Computed values

Compound  Space group  Case  Method  Remark  Formation energy per atom [eV atom⁻¹]  measured
TbVO4  I41/amd  -  RPBE  -  -2.9  -
Ir2Ti  I41/amd  -  r²SCAN  -  -0.9  -
Pt3Rb  Pmmn  -  r²SCAN  -  -0.2  -
Ba2UMg2As4  C2/m  -  r2SCAN+rVV10  -  -1.2  -
CdZn4Te4Se  Imm2  -  r2SCAN+rVV10  -  -0.6  -
Ni10PtFe  C2/m  -  r²SCAN  -  -0.1  -
Bi4PtPd3Gd4  P-43m  -  PET-OMat-S (machine-learned potential)  -  -0.9  -
NiIr2F9  P321  -  r²SCAN  -  -1.7  -
Hf4ScN5  I4/m  -  r²SCAN  -  -2.0  -
Ta2Hf2O9  P2/m  -  r²SCAN  -  -3.4  -
Al4V2Ca  I4/mmm  -  r²SCAN  -  -0.3  -
vanadyl molybdate  P4/n  -  optB86b-vdW  -  -2.3  -
Zn3CdTeS3  Amm2  -  PET-MAD-S 1.6 (machine-learned potential)  -  -0.8  -
Mo2Hg2O7  P-1  -  r²SCAN  -  -1.6  -
CaScZn10  Pmmm  -  r²SCAN  -  -0.3  -
rock salt sodium fluoride  Fm-3m  -  PBE0  -  -2.8  formation enthalpy -575.4 kJ/mol (298 K, NIST-JANAF thermochemical tables)
Ga4RhNiSr2  Amm2  -  r²SCAN  -  -0.6  -
Al2Ca6N  C2/m  -  DFT-LDA  doubtful: it includes the strain energy of another functional's geometry  -0.5  -
NaBa2Cu3S5  C2/m  -  r2SCAN+D3  -  -1.2  -
Rh3Ni  Pmmm  -  r²SCAN  -  0.0  -
ordered In0.8Al0.2As  Cm  -  SG4  -  -0.2  -
Be2GeO4  I-42m  -  r²SCAN  -  -2.4  -
Ca2Cu2O5  Pna21  -  r2SCAN+U+rVV10  -  -1.9  -
Pb3H4Br2  P-3m1  -  MS2  doubtful: it includes the strain energy of another functional's geometry  0.0  -
Nb2ZrC2  Immm  -  r²SCAN  -  -0.7  -
α-sodium metavanadate  C2/c  on the r2SCAN structure  RPA  -  -2.4  formation enthalpy -1147 kJ/mol (monoclinic, 298 K)
GaPdRhSc  I-4m2  -  r²SCAN  -  -0.9  -
A15 GaMo3  Pm-3n  -  AM05  -  -0.2  formation enthalpy -66.4 kJ/mol (powder, high-temperature direct synthesis calorimetry)
GaCu7  Fm-3m  -  r2SCAN+SOC  -  -0.1  -
Mg2Cd4SeSTe4  Cm  -  MACE-MPA-0 (machine-learned potential)  -  -0.7  -
CZTSe  P-42m  -  MACE-MPA-0 (machine-learned potential)  -  -0.4  Cu2ZnSnSe4 (I-4): formation enthalpy -392 kJ/mol (calorimetry of direct synthesis from the elements)
cubic pyrochlore Re2Cd2O7  -  -  GGA-PBE  -  -1.3  -